Computed values

DFT (r2SCAN) gives Pd2Sc3Si4 (C2/m, no. 12) a volume of 16.8 Å3/atom.

r2SCAN+rVV10 predicts that AgLa4Te12 (Cm, no. 8) has a volume of 32.3 Å3/atom.

hybrid DFT (HSE06) predicts that PbTa8 (I4/mmm, no. 139) has a volume of 18.7 Å3/atom.

r2SCAN+D3(BJ) predicts that BrCaClCs2I2 (Immm, no. 71) has a volume of 42.1 Å3/atom.

DFT (r2SCAN) gives Ge2NiU2 (C2/m, no. 12) a volume of 18.7 Å3/atom.

DFT (LDA) gives boron nitride (P-6m2, no. 187) (uniaxially strained by +1.5% along [0001]) a volume of 8.8 Å3/atom. As measured, unstrained BN (F-43m) has a volume of 5.91 Å³/atom (diffraction).

DFT (r2SCAN) gives Gd(SO3)F (P21/m) a volume of 16.8 Å3/atom.

DFT (r2SCAN) predicts that Ag2S2TeTi (Cmc21, no. 36) has a volume of 25.4 Å3/atom.